Computed values

* ThPd$_{2}$Si$_{2}$ (I4/mmm, #139): r²SCAN ρ$_{a}$(300 K) 25 μΩ cm, c-axis resistivity at 300 K 12 μΩ cm
* La$_{3}$Al$_{3}$Sn$_{2}$ (Cmcm, #63): r²SCAN bare intraband plasma frequency ħω_p 2.31 eV, smallest eigenvalue of the unscreened plasma frequency tensor 2.22 eV, lowest plasmon energy 12.75 eV, opaque-surface solar absorptance α$_{sol}$ 49 %, visible light transmittance of a 10 nm film 26 %, bandwidth of hyperbolic dispersion 0.00 eV
* HfZrO4 (Pc), Mg on Hf's site next to Sc on Hf's site, an ordered alloy: HSE06 pairing energy (energy cost of separating the pair) for Mg$_{Hf}^{2-}$ + Sc$_{Hf}^{-}$ → (Mg$_{Hf}$-Sc$_{Hf}$)$^{3-}$ -0.28 eV
* MgIr$_{2}$Ge$_{2}$ (P4/nmm, #129): r²SCAN Mg-site V$_{zz}$ 0.23 ×10²¹ V/m², EFG asymmetry (Mg) 0.00, magnitude of the Mg quadrupole coupling constant 1.08 MHz, highest-frequency Mg NQR line 0.325 MHz
* K$_{2}$BaZn$_{3}$F$_{12}$ (R$\bar{3}$m, #166): r²SCAN K-site V$_{zz}$ -0.89 ×10²¹ V/m², EFG asymmetry (K) 0.00, magnitude of the K quadrupole coupling constant 1.30 MHz, highest-frequency K NQR line 0.652 MHz, Ba-site V$_{zz}$ 6.19 ×10²¹ V/m², EFG asymmetry (Ba) 0.00
* Ge$_{3}$Sb$_{2}$Se$_{2}$Te$_{4}$ (Cm, #8), neutral tellurium monovacancy (site 2 of 4), 33-atom cell, μ$_{i}$ = μ$_{i}$(pure element): HSE06 (remark: doubtful: it includes the strain energy of another functional's geometry) defect formation energy 1.48 eV
* L10 MnPd (P4/mmm), dilute Ca solute: r²SCAN (remark: it replaces Mn; with a chemical potential of -0.74 eV for the replaced atom) dissolution energy from the elemental solute 0.15 eV
* Fe$_{12}$N$_{5}$ (P$\bar{3}$1m, #162): r²SCAN magnetic moment per atom 0.99 Bohr magnetons per atom
* MgCdSeS (P3m1): HSE06 atomic volume 25.8 Å³ per atom
* Sr$_{4}$N$_{2}$S (Cmcm, #63): r2SCAN + SOC (remark: The undoped crystal's own electrons and holes change the coefficient by 10 μV/K or more up to 10¹⁹ per cm³ at 900 K, and the second set's often at heavier doping and lower temperature too. Those values, of which some even have their sign reversed, hang on the gap, and on giving electrons and holes the same relaxation time. r2SCAN usually makes a gap too narrow. HSE06 gives these bands a gap of 1.32 eV) intrinsic electrical conductivity in the a direction divided by the relaxation time at 600 K 0.0013 ×10¹⁸ per Ω m s, intrinsic electrical conductivity in the a direction divided by the relaxation time at 900 K 0.040 ×10¹⁸ per Ω m s, intrinsic σ/τ along b at 600 K 0.0011 ×10¹⁸ per Ω m s, intrinsic σ/τ along b at 900 K 0.034 ×10¹⁸ per Ω m s, intrinsic electrical conductivity in the c direction divided by the relaxation time at 600 K 0.0011 ×10¹⁸ per Ω m s, intrinsic electrical conductivity in the c direction divided by the relaxation time at 900 K 0.037 ×10¹⁸ per Ω m s
* TiGa2Al (I4/mmm): r²SCAN unscreened plasma frequency 4.57 eV, root mean square (RMS) electron velocity on the Fermi surface 5.85 ×10⁵ m/s, product of resistivity and mean free path 14.5 ×10⁻¹⁶ Ω m², lowest free-carrier plasma energy 4.41 eV, maximum plasma frequency 4.65 eV, resistivity–mean free path product along the best axis 13.9 ×10⁻¹⁶ Ω m²
* P63/mcm Zr5Si3(10-10) on P42/ncm AuBr(001): r2SCAN+rVV10 shortest interatomic distance across the interface 2.35 angstrom, interfacial dipole -1.81 eV
* SrLa$_{2}$Te$_{4}$ (I$\bar{4}$2d, #122): r2SCAN+rVV10 dE_g/dP -32.8 meV/GPa, calculated V(dE_g/dV) 1.58 eV, calculated direct band gap deformation potential ∂E$_{g}$,dir/∂ln V 1.31 eV, hydrostatic bulk modulus 48.2 GPa
* tetragonal thallium indium telluride (I4/mcm, #140): r²SCAN atomic volume 34.1 Å³ per atom [experimental value: volume 32.28 Å³/atom (diffraction)]
* BiSc$_{2}$SbO$_{8}$ (Cmmm, #65): r²SCAN splitting of the top two valence bands 0.55 eV
* Sc$_{2}$TeS$_{2}$ (Immm, #71), scandium interstitial: r2SCAN+rVV10 with HSE06 band edges (remark: further charges may be stable) charge-state transition level (3+/2+) referenced to the VBM 0.76 eV, charge-state transition level (3+/2+) under the CBM 0.77 eV
* NiCuTe (F$\bar{4}$3m, #216), P = 10 GPa: LDA (remark: without LO-TO splitting) highest optical phonon frequency at Γ 265 cm^-1
* hexagonal close-packed elemental ruthenium: MACE-MPA-0 (machine-learned potential) frequency of the lowest Γ-point optical mode (negative values denote imaginary frequencies) 180.3 cm^-1
* CuAuGa$_{2}$S$_{4}$ (I$\bar{4}$, #82), hole-type charge carriers: r2SCAN + SOC (remark: The undoped crystal's own electrons and holes change the coefficient by 10 μV/K or more up to 10¹⁹ per cm³ at 900 K, and the second set's often at heavier doping and lower temperature too. Those values hang on the gap, and on giving electrons and holes the same relaxation time. r2SCAN usually makes a gap too narrow. HSE06 gives these bands a gap of 1.59 eV) maximum power factor divided by relaxation time at 300 K with a Seebeck coefficient magnitude of at least 100 μV/K 11 ×10¹⁰ W/(m K² s)
* P63/mmc Cr2AlC(0001) on Pnma YScO3(110): r2SCAN+rVV10 with HSE06 band edges (remark: this method failed a lab check: a barrier's change between two metals on one substrate) n-type SBH 2.59 eV, p-type SBH 3.71 eV
* alpha-gallium germanium telluride: r²SCAN bulk modulus B 24 GPa
* PtSeS (R$\bar{3}$m, #166): r2SCAN+rVV10 atomic volume 20.9 Å³ per atom
* bixbyite In2O3 (Ia-3), C on O's site next to F on O's site: r²SCAN metastable charge-state transition level (4+/3+) referenced to the VBM 0.76 eV, metastable charge-state transition level (3+/2+) referenced to the VBM 1.60 eV, metastable charge-state transition level (2+/+) referenced to the VBM 1.54 eV, metastable charge-state transition level (+/0) referenced to the VBM 1.61 eV, metastable charge-state transition level (0/-) referenced to the VBM 1.88 eV
* ScSeS (C2/m, #12), T/K = 600: r²SCAN v$_{median}$ of heat carriers along the axis of smallest κ 1.6 km s⁻¹, median τ of heat-carrying phonons along the direction of lowest κ 12 ps